| Formula | Symmetry | Case | Method | Computed energy band gap [eV] | expt. |
|---|---|---|---|---|---|
| BaIr2P2 | I4/mmm | - | BLYP | 0.00 | - |
| Cs3Ta3O6(BO3)2 | P31m | - | DFT-HSE06 | 4.41 | - |
| zinc-blende cadmium telluride | F-43m | uniaxial [001] strain of +1.5% | PBE0@PBE | 2.12 | unstrained CdTe (F-43m): band gap = 1.44 eV |
| TlGeF3 | Cm | - | DFT-HSE06 | 4.20 | - |
| InBF4 | F-43m | - | DFT-HSE06 | 5.69 | - |
| RbCu3O2 | C2/c | - | DFT-r2SCAN | 1.58 | - |
| TiB12 | Fm-3m | - | DFT-PBE | 0.00 | - |
| NaCl-type strontium selenide | - | +2.25% [001]/[110] shear strain | GW (G₀W₀@PBEsol) | 3.37 | unstrained SrSe (NaCl type, Fm-3m): band gap = 3.81 eV (single crystal, 2 K, indirect, X conduction band to Γ valence band) |
| alpha-PbF2 | Pnma | - | DFT-r2SCAN | 4.77 | PbF2 (CaF2 type, Fm-3m): band gap = 5.0 eV (approximate) |
| MgGeB2O6 | C2/c | - | DFT-HSE06 | 6.30 | - |
| wurtzite aluminum nitride | - | under 5 GPa pressure | PW91 | 4.41 | AlN (P63mc) at ambient pressure: band gap = 6.0 eV (direct) |
| cubic perovskite KOsO3 | - | - | DFT-PBE | 0.00 | - |